| compound | cell volume V [Å³], measured |
|---|---|
| C (Fd-3m, 8 atoms per cell, 293 K, diffraction) | 45.37 |
| RhIn3 (P42/mnm, Z = 4, single crystal, single-crystal XRD) | 346.7 |
| C6H7INO4 (P-1, Z = 2, 298 K, diffraction) | 441.1 |
| CdH4C4N2Cl2 (C2/m, Z = 2, 295 K, diffraction) | 332.3 |
| Pr5Ir4Sn10 (Sc5Co4Si10 type, P4/mbm, 38 atoms per cell) | 907 |
| C20H8NiS12 (P-1, Z = 1, diffraction) | 577.2 |
| Cd3As2 (Zn3P2 type, P42/nmc, 40 atoms per cell) | 1012 |
| Rb2TeCl6 (K2PtCl6 type, Fm-3m, Z = 4, 298 K, X-ray powder diffraction) | 1079 |
| SrSe (NaCl type, Fm-3m, 8 atoms per cell) | 243 |
| Ca2GeO4 (olivine, Pnma, Z = 4, 300 K, Pnma setting, synchrotron powder XRD) | 406.2 |
| Rb2TaAgS4 (Fddd, 64 atoms per cell, diffraction) | 1897 |
| RbNbO3 (orthorhombic perovskite, Amm2, 10 atoms per cell, single crystal, 293 K, single-crystal XRD) | 136.4 |
| BaAlF5 (P212121, 28 atoms per cell, diffraction) | 379.3 |
| Na3Li3Al2F12 (Ia-3d, 160 atoms per cell, diffraction) | 1781 |
| CuGaSe2 (I-42d, Z = 4, 298 K, X-ray diffraction) | 344.6 |
| UPdSe3 (Pnma, 20 atoms per cell, diffraction) | 444.4 |